[r²SCAN] CrAu4 (space group I4/m), (121) face: work function = 4.96 eV
[r²SCAN with HSE06 band edges] Mg5Se4S (space group Immm), Fe dopant on a Mg site, 4i position, fractional coordinates 0, 0, 0.2: transition level above valence band (+1/0) = 0.83 eV, transition level below conduction band (+1/0) = 1.86 eV, transition level above valence band (0/-1) = 2.54 eV, transition level below conduction band (0/-1) = 0.16 eV
[r²SCAN+D4] cerium(IV) molybdate (space group P-3m1): formation energy = -2.52 eV per atom
[r²SCAN] BaAl2O3(TeO3) (space group P-1): density = 4.68 g/cm³, energy above competing phases = 59 meV/atom, cohesive energy = 5.50 eV/atom
[PBEsol] TaCo2 (space group Fd-3m): volume = 12.2 Å³ per atom; vs measured: volume 12.59 Å³/atom (diffraction)
[r²SCAN+rVV10 and r²SCAN] actinium tribromide (space group P6_3/m): strongest infrared line = 110 cm-1, strongest infrared line's intensity = 174 km/mol, total infrared intensity = 414 km/mol, highest polar longitudinal frequency = 164 cm-1
[LAK] Ag4CuAuBi2Te8 (space group I-4m2) (remark: doubtful: it includes the strain energy of another functional's geometry): formation energy = 0.07 eV per atom
[PBEsol] Rb2LiAlH6 (space group Fm-3m): density = 2.764 g/cm³, mean distance to the nearest neighbour = 2.042 Å, lattice constant a = 7.973 Å, mean distance from the Al site to its 4 nearest neighbours = 1.797 Å
[mTASK] Ca2HgO3 (space group R-3m): electron effective mass = 1.14 electron masses
[r²SCAN] a-SiO2/largely crystalline HfO2 stack with a dipole layer of 50% Ca/50% Mg oxide, 10.9×10¹⁴ cations cm⁻² (remark: a learned potential made the glass; this method failed its lab check): threshold shift = -1.000 V, added thickness = 2.675 Å, energy per cation from its crystalline oxide = -0.243 eV
[r²SCAN+rVV10] Pd3B(110)/Ni2In3(01-11): work of separation = 2.84 J/m², shortest distance across = 1.93 Å, contact potential = 0.45 eV
[r²SCAN+U shifted to the HSE06 gap] TmYCr2O8 (space group F222): refractive index at 589 nm (along a) = 2.62, refractive index at 589 nm (along b) = 2.49, refractive index at 589 nm (along c) = 2.50
[PBE] MoCrRuB2 (space group Pnnm): formation energy = -0.36 eV per atom
[r²SCAN+U] TiVO4 (space group Cm): elastic constant (C11) = 201 GPa, elastic constant (C12) = 106 GPa, elastic constant (C13) = 155 GPa, elastic constant (C22) = 332 GPa, elastic constant (C23) = 122 GPa, elastic constant (C33) = 341 GPa
[r²SCAN+rVV10] CaCd2As2(0001)/WSe2(0001): work of separation = 0.41 J/m², shortest distance across = 2.96 Å, interface dipole = 0.12 eV
[r²SCAN] InGa4 (space group Fmmm): states at the Fermi level = 0.35 per eV per atom
[HSE06] Zn15PdTe15 (space group Pmn2_1): computed band gap with spin-orbit coupling = 1.46 eV
[r²SCAN+D3(BJ)] RhZn2Ga (space group P6_3/mmc): computed band gap = 0.00 eV
[r²SCAN] CaMg2Sb2 (space group P-3m1): volume = 28.5 Å³ per atom; vs measured: volume 28.51 Å³/atom (diffraction)
[r²SCAN] Ba2Bi2O7 (space group Imma), evaluated at temperature T = 300 K: lattice thermal conductivity within one 100 nm grain (a) = 2.1 W/(m K), lattice thermal conductivity within one 100 nm grain (b) = 2.2 W/(m K), lattice thermal conductivity within one 100 nm grain (c) = 1.7 W/(m K)
[r²SCAN] Ca3Ni4Ga4 (space group I-43m): volume = 17.9 Å³ per atom
[Boltzmann equation in the hybrid HSE06] Sr2CuAs2O8 (space group C2/m), temperature: 300 (remark: without scattering by spins): mean lattice thermal conductivity at 300 K by the Boltzmann equation in HSE06 = 7.69 W/(m K), lattice thermal conductivity in its worst direction at 300 K by the Boltzmann equation in HSE06 = 5.66 W/(m K), ratio of the best direction's lattice thermal conductivity to the worst's at 300 K by the Boltzmann equation in HSE06 = 1.58
[r²SCAN+rVV10] Ba4BiTe2Br (space group I4/mmm): electron mass (in the ab plane) = 0.37 m_e, electron mass (along c) = 0.36 m_e
[HSE06] nickel metaborate (space group I-42d): computed least direct gap = 3.32 eV